Computed values

Ca2 H1 Na1 O4 Si1 in P21 | r²SCAN | magnetic moment: 0.00 μB per atom
As1 Cu1 Mg1 in P4/nmm | r²SCAN | density: 5.50 g/cm³ | energy above competing phases: 22 meV/atom | cohesive energy: 3.25 eV/atom
La6 O12 U1 in R-3 | r²SCAN | volume: 16.7 Å³ per atom; vs lab value: volume 16.62 Å³/atom (diffraction)
Au3 Ir1 Zn4 in R3 | r²SCAN | bulk modulus: 139 GPa
Lu4 Re1 Te2 in R-3m | r2SCAN+rVV10 | spin polarisation of the current, negative for the minority spin: 15 % | root-mean-square Fermi velocity: 4.07 10⁵ m/s | lowest plasma frequency of any direction: 2.51 eV | resistivity times mean free path: 31.9 10⁻¹⁶ Ω m² | resistivity times mean free path, along the best axis: 30.4 10⁻¹⁶ Ω m² | resistivity times mean free path, along the worst axis: 35.5 10⁻¹⁶ Ω m²
B1 Be1 Zr1 in P-6m2 | r2SCAN with the coupling to phonons | Sommerfeld coefficient γ in r2SCAN: 3.47 mJ/(mol K²)
tetragonal PtS | GGA-PBEsol | lowest optical phonon at the zone centre (negative if imaginary): 107.2 cm⁻¹ | mean lattice thermal conductivity at 300 K: 56.28 W/(m K) | lattice thermal conductivity across the c axis at 300 K: 56.40 W/(m K) | lattice thermal conductivity along the c axis at 300 K: 56.03 W/(m K) | mean lattice thermal conductivity at 300 K with a single isotope of each element: 58.35 W/(m K)
B2 MgPd, +2% (001) biaxial strain | DFT-LDA | density of states within about 0.2 eV of the Fermi level: 0.330 states/eV per atom
H3 Hf1 Ir1 in Cmcm | r²SCAN | volume: 8.7 Å³ per atom
Ge1 Mn2 Zn1 in I4/mmm | r²SCAN | formation energy: -0.12 eV per atom
Tl8B2Se6BrCl in R3m | r²SCAN | electronic permittivity by r2SCAN: 6.67
RbFePdF6 in I-4 | r2SCAN+U | volume: 17.3 Å³ per atom
Fe3 Na1 O6 in R3 | r²SCAN | largest atomic moment: 3.67 μB | magnetisation: 0.35 T | lead of parallel spins over the best other order: -162 meV per magnetic atom
O4 Rb1 Re1 in I41/a | r²SCAN | volume: 18.8 Å³ per atom
Be1 Li1 P1 S4 in I-4 | GGA-PBEsol | bulk modulus: 38 GPa
Bi3 La1 O4 S2 in Pm | HSE | calculated band gap: 2.04 eV
Hg1 Se1 in P43 | HSE | calculated least direct gap: 2.41 eV; vs lab value: Hg1 Se1 (F-43m): band gap 0.0 eV (zero-gap material)
ordered TiI1.5Cl1.5 in P-62m | r2SCAN+U | largest atomic moment: 0.79 μB | magnetisation: 0.00 T
Ba1 Hg1 O2 in R-3m | r²SCAN | calculated least direct gap: 3.08 eV
Ce1 O6 Th2 in P-3m1 | r2SCAN+rVV10 | density: 9.14 g/cm³ | energy above competing phases: 7 meV/atom | cohesive energy: 7.89 eV/atom
Pt1 Se1 Te1 in P3m1 | DFT-LDA (remark: doubtful) | density of states within about 0.4 eV of the Fermi level: 0.331 states/eV per atom
Ru2RhNi in P3m1 | GGA-PBEsol | density: 11.82 g/cm³ | mean distance to the nearest neighbour: 2.555 Å | lattice constant a: 2.669 Å | lattice constant c: 8.283 Å | mean distance from the Rh site to its 12 nearest neighbours: 2.639 Å
ordered Si0.5Ge0.5 in P-3m1, uniaxial [0001] strain of +1.2% | r²SCAN | mean transverse strain: -0.157 %
Br5 Cs1 Tl4 in R-3m | GGA-PBE | density: 6.20 g/cm³ | energy above competing phases: 47 meV/atom | cohesive energy: 2.58 eV/atom
RbCd2Sb2 in I4/mmm | GGA-PBEsol | magnetic moment: 0.00 μB per atom
Cs1 O3 Pa1 in Pm-3m | PBEsol, at 300 K with vibrations | volume at 300 K with vibrations by PBEsol: 17.20 Å³ per atom
KTaO3 in Fd-3m | HSE | calculated least direct gap: 5.11 eV; vs lab value: KTaO3 (Pm-3m): smallest direct gap 4.35 eV (single crystal, spectroscopic ellipsometry)
Bi1 Ho1 Ni1 in P4/nmm, spin-unpolarized | r²SCAN | formation energy: -0.60 eV per atom
TaWS4 in C2/m, sheet, 1 layer | GGA-PBE (remark: doubtful: it includes the strain energy of another functional's geometry) | formation energy: -1.00 eV per atom
Al1 Na1 O4 Sn1 in P-6 | r²SCAN | formation energy: -2.35 eV per atom
rocksalt SnTe | GGA-PBEsol | shear modulus (Hill average): 30.82 GPa | Young's modulus (Hill average): 75.95 GPa | Poisson's ratio (Hill average): 0.232 | longitudinal speed of sound in a polycrystal: 3.664 km/s | transverse speed of sound in a polycrystal: 2.165 km/s | elastic Debye temperature: 227.1 K; vs lab value: shear modulus 20.8 GPa (isotropic average of measured elastic constants), Young's modulus 51.2 GPa (ultrasonic pulse echo), Poisson's ratio 0.267 (isotropic average of measured elastic constants), longitudinal speed of sound 3.23 km/s (298 K), transverse speed of sound 1838 m/s, Debye temperature 184 K (from elastic constants, ultrasonic pulse echo)
Au in Fm-3m | GGA-PBE | density of states within about 0.2 eV of the Fermi level: 0.293 states/eV per atom | mean Fermi velocity: 13.21 10⁵ m/s